Simulation summary

Ag₂F(011̄1) [P3̄m1]/YBO₃(100) [Cmcm] stack | r2SCAN+rVV10 | shortest distance across: 2.17 Å | interface dipole: 0.735 eV
In₂Cu₄MgSc (space group P4/mmm, tetragonal) | r²SCAN | shear modulus: 44.4 GPa | Young's modulus: 116 GPa | Poisson ratio: 0.31 | density: 7.21 g/cm³ | hydrostatic bulk modulus: 99.1 GPa | universal anisotropy index: 2.2
MgSc₄C₂Sb (space group P6̄m2, hexagonal) | r²SCAN | computed band gap: 0.00 eV
Cu₂Mg₃Sc₂ (space group Cmmm, orthorhombic) | r²SCAN | reflectance (450 nm): 59 % | reflectance (550 nm): 69 % | reflectance (633 nm): 75 % | reflectance (650 nm): 76 %
InCsSiO₄ (space group Imm2, orthorhombic) | r²SCAN | electron mass (along a): 0.49 m_e | electron mass (along b): 0.51 m_e | electron mass (along c): 0.52 m_e
C₁₆H₂₀FeN₁₄S₂ (space group P1̄, triclinic) | r2SCAN+rVV10 | electrons per atom (filled shells, Fe 3d): 6.6 | band centre from the valence band top (filled shells, Fe 3d): -0.92 eV | electrons per atom (filled shells, C 2p): 2.5 | band centre from the valence band top (filled shells, C 2p): -6.61 eV | electrons per atom (filled shells, N 2p): 3.1 | band centre from the valence band top (filled shells, N 2p): -5.61 eV
non-crystalline Co₅₅Fe₂₄B₂₁ | r²SCAN (remark: a learned potential made the glass) | density: 8.03 g/cm³
Pnma NiGe(101) on Pmn21 Ag3AsS4(010) | r2SCAN+rVV10 | shortest distance across: 2.23 Å | interface dipole: -0.12 eV
TlBiSnS3 (space group P21/m) | r2SCAN+rVV10 | layer electron affinity: 3.53 eV | layer thickness between outermost nuclei: 9.80 Å | layer spacing in the crystal: 9.44 Å | shortest contact between layers: 3.13 Å
SnAg₂GeS₄ (space group Pmn2₁, orthorhombic), Sb substitutional on Sn | r2SCAN with HSE06 band edges | transition level above valence band (+1/0): 1.33 eV | transition level below conduction band (+1/0): 0.86 eV | transition level above valence band (0/-1): 1.49 eV | transition level below conduction band (0/-1): 0.70 eV
strontium peroxide (SrO₂) (space group Pnma, orthorhombic), electrons in the conduction band | HSE06 with spin–orbit coupling | Seebeck coefficient at 900 K (doping 1e+18 per cm³): -706 μV/K | Seebeck coefficient at 900 K (doping 1e+19 per cm³): -507 μV/K | Seebeck coefficient at 900 K (doping 1e+20 per cm³): -312 μV/K | Seebeck coefficient at 900 K (doping 1e+21 per cm³): -131 μV/K
tin monoselenide (SnSe) (space group Fmm2, orthorhombic) | r2SCAN+rVV10 | mean Bader charge (Sn): 0.89 e | mean Bader charge (Se): -0.89 e
rhombohedral potassium iodate (space group R3m, rhombohedral) | B3LYP | energy of formation: -0.87 eV/atom; vs lab value: KIO3 (P1): formation enthalpy -508.2 kJ/mol, or -1.053 eV/atom (298 K)
Zn₂Cd₃Se₄Te (space group Imm2, orthorhombic) | evGW0@PBEsol | computed band gap: 1.19 eV
calcium selenogallate (CaGa₂Se₄) (space group Fddd, orthorhombic), Si substitutional on Ga, lattice site 32h, frac. coords 0.12 0.26 0.75, in the growth limit where the defect forms most readily | r2SCAN with HSE06 band edges (remark: further charges may be stable) | formation energy with Fermi level in mid gap: 0.38 eV
Pd₅Ni (space group P4/mmm, tetragonal), (103) slab, outermost layer Pd5Ni, subsurface Pd5Ni | r²SCAN | surface energy: 1.56 J/m2
Mo₃Zn₂O₈ (space group P6₃mc, hexagonal), structure optimized with r2SCAN+U | B3LYP | computed band gap: 3.28 eV; vs lab value: band gap 1.55 eV (single crystal, photoelectrochemical photocurrent spectrum)
Y₅P₄Se (space group Immm, orthorhombic) | r²SCAN (remark: metallic, and in good metals electrons carry most of the heat) | bulk over shear modulus: 1.41 | longitudinal sound speed: 6.12 km/s | transverse sound speed: 3.69 km/s | mean sound speed: 4.08 km/s | Debye temperature: 427 K | minimum lattice thermal conductivity: 0.93 W/(m K)
TbKCs₂F₆ (space group I4/m, tetragonal) | r²SCAN (remark: 4f levels left out) | energy above hull: 0.0 meV/atom | density: 4.54 g/cm³
AlGaPd₂Co₂Mn₂ (space group P4̄m2, tetragonal) | r²SCAN | energy of formation: -0.47 eV/atom
CsCF₅ (space group Amm2, orthorhombic) | r2SCAN shifted to the HSE06 gap | onset of direct absorption at 1 per μm: 6.87 eV | computed onset above band gap: 0.59 eV | onset of direct absorption at 10 per μm: 8.99 eV | direct absorption at 589 nm: 0.00 per μm | efficiency of an ideal solar cell 0.5 μm thick by direct absorption: 0.0 %
YTl₅Cl₈ (space group C2, monoclinic) | r2SCAN+rVV10 | mean Bader basin volume (Tl): 31.0 Å³ | mean Bader basin volume (Y): 14.4 Å³ | mean Bader basin volume (Cl): 30.3 Å³
BeAs2 (space group C2/c) | r²SCAN | band edge's slope at 300 K (conduction edge at a fixed lattice): -0.10 meV/K | band edge's zero point shift (conduction edge at a fixed lattice): -26 meV | band edge's shift at 300 K (conduction edge at a fixed lattice): -45 meV
MgAs₄ (space group P2₁/c, monoclinic) | r²SCAN | mean Bader charge (Mg): 1.62 e | mean Bader charge (As): -0.41 e
Sn₂CaGeTe₄ (space group P2/m, monoclinic) | HSE | computed least direct gap: 0.74 eV | computed band gap with spin-orbit coupling: 0.28 eV | computed least direct gap with spin-orbit coupling: 0.51 eV
Mg2HgCd3S3Te3 (space group P31m) | vdW-DF-C09 | volume: 28.6 Å³/atom
B₀.₃₄Y₀.₃Si₀.₁₉Al₀.₁₇O₁.₄₇₈N₀.₀₇₈ glass | r2SCAN+rVV10 (remark: a learned potential made the glass) | longitudinal speed of sound: 5.92 km/s | transverse speed of sound: 3.19 km/s
MoErO₄F (space group P2₁/c, monoclinic), Mo antisite on the Er site | r2SCAN with HSE06 band edges (remark: further charges may be stable; 4f levels left out) | transition level above valence band (0/-1): 4.71 eV | transition level below conduction band (0/-1): 0.53 eV
YAG garnet, Mg substitutional on Y | HSE | transition level above valence band (+1/0): 0.94 eV | transition level below conduction band (+1/0): 5.37 eV | transition level above valence band (0/-1): 0.99 eV | transition level below conduction band (0/-1): 5.32 eV
BaYMg2Au4 (space group R-3m) | r²SCAN | elastic constant (C11): 103 GPa | elastic constant (C12): 53.5 GPa | elastic constant (C13): 41.9 GPa | elastic constant (C33): 71.7 GPa | elastic constant (C44): 23.5 GPa | elastic constant (C14): -3.3 GPa
Ir₇Sc₄P₆ (space group Im3̄m, cubic) | r²SCAN | computed band gap: 0.00 eV
AuNiTa (space group Imm2, orthorhombic) | r²SCAN | reflectance (450 nm): 55 % | reflectance (550 nm): 50 % | reflectance (633 nm): 49 % | reflectance (650 nm): 49 %